{"formula": "AlB2-type YB2", "sg": "P6/mmm, No. 191", "xc": "PET-OMAD-S (machine-learned potential)", "lowest optical phonon at the zone centre (negative if imaginary) [cm⁻¹]": 349.1, "mean linear thermal expansion coefficient at 300 K [10⁻⁶/K]": 7.388, "thermal expansion coefficient across the c axis at 300 K [10⁻⁶/K]": 8.016, "thermal expansion coefficient along the c axis at 300 K [10⁻⁶/K]": 6.132, "mean Grüneisen parameter at 300 K": 1.348, "heat capacity at constant pressure at 300 K [J/(mol K)]": 54.54, "observed": "linear thermal expansion coefficient 8.5 10⁻⁶/K (along c, 300 to 900 K), linear thermal expansion coefficient 9.4 10⁻⁶/K (in the basal plane, 300 to 900 K), linear thermal expansion coefficient 8.5 10⁻⁶/K (along c, 300 to 900 K)"}
{"formula": "ScAgSn", "sg": "F-43m, No. 216", "xc": "PET-OMAD-S (machine-learned potential)", "lowest optical phonon at the zone centre (negative if imaginary) [cm⁻¹]": 159.3, "mean linear thermal expansion coefficient at 300 K [10⁻⁶/K]": 12.41, "mean Grüneisen parameter at 300 K": 1.655, "heat capacity at constant pressure at 300 K [J/(mol K)]": 72.87, "entropy at 298.15 K [J/(mol K)]": 109.86}
{"formula": "ScNi2Ga", "sg": "Fm-3m, No. 225", "xc": "PET-OMAD-S (machine-learned potential)", "lowest optical phonon at the zone centre (negative if imaginary) [cm⁻¹]": 121.1, "mean linear thermal expansion coefficient at 300 K [10⁻⁶/K]": 14.63, "mean Grüneisen parameter at 300 K": 2.060, "heat capacity at constant pressure at 300 K [J/(mol K)]": 96.48, "entropy at 298.15 K [J/(mol K)]": 133.08}
{"formula": "LuTl3", "sg": "Pm-3m, No. 221", "xc": "PBEsol", "lowest optical phonon at the zone centre (negative if imaginary) [cm⁻¹]": 58.77, "mean linear thermal expansion coefficient at 300 K [10⁻⁶/K]": 21.60, "mean Grüneisen parameter at 300 K": 2.200, "heat capacity at constant pressure at 300 K [J/(mol K)]": 104.52, "entropy at 298.15 K [J/(mol K)]": 221.76}
{"formula": "rutile OsO2", "case": "external pressure of 7.5 GPa", "xc": "PET-OMAD-S (machine-learned potential)", "lowest optical phonon at the zone centre (negative if imaginary) [cm⁻¹]": 156.2, "mean linear thermal expansion coefficient at 300 K [10⁻⁶/K]": 1.500, "mean Grüneisen parameter at 300 K": 0.484, "heat capacity at constant pressure at 300 K [J/(mol K)]": 53.01, "entropy at 298.15 K [J/(mol K)]": 51.90, "observed": "OsO2 (P42/mnm) at ambient pressure: standard entropy 12.4 cal/(mol K) (298 K); OsO2 (rutile, P42/mnm) at ambient pressure: linear thermal expansion coefficient 0 10⁻⁶/K (along c, 298 K); OsO2 (tetragonal, P42/mnm) at ambient pressure: heat capacity 57.09 J/(mol K) (298 K)"}
{"formula": "KZnAs", "sg": "P6_3/mmc, No. 194", "xc": "PBEsol", "lowest optical phonon at the zone centre (negative if imaginary) [cm⁻¹]": 45.50, "mean linear thermal expansion coefficient at 300 K [10⁻⁶/K]": 20.72, "thermal expansion coefficient across the c axis at 300 K [10⁻⁶/K]": 8.872, "thermal expansion coefficient along the c axis at 300 K [10⁻⁶/K]": 44.42, "mean Grüneisen parameter at 300 K": 1.234, "heat capacity at constant pressure at 300 K [J/(mol K)]": 73.53}
{"formula": "ilmenite-type MgGeO3", "case": "external pressure of 8 GPa", "xc": "PBEsol", "lowest optical phonon at the zone centre (negative if imaginary) [cm⁻¹]": 206.3, "mean linear thermal expansion coefficient at 300 K [10⁻⁶/K]": 5.821, "mean Grüneisen parameter at 300 K": 1.204, "heat capacity at constant pressure at 300 K [J/(mol K)]": 87.20, "entropy at 298.15 K [J/(mol K)]": 66.65, "observed": "MgGeO3 (R-3) at ambient pressure: linear thermal expansion coefficient 7.77 10⁻⁶/K (333 K, X-ray powder diffraction); MgGeO3 (phase not stated) at ambient pressure: standard entropy 70.5 J/(mol K) (298 K)"}
{"formula": "RbLuS2", "sg": "R-3m, No. 166", "xc": "PBEsol", "lowest optical phonon at the zone centre (negative if imaginary) [cm⁻¹]": 71.95, "mean linear thermal expansion coefficient at 300 K [10⁻⁶/K]": 14.24, "thermal expansion coefficient across the c axis at 300 K [10⁻⁶/K]": 12.18, "thermal expansion coefficient along the c axis at 300 K [10⁻⁶/K]": 18.36, "mean Grüneisen parameter at 300 K": 1.345, "heat capacity at constant pressure at 300 K [J/(mol K)]": 95.72}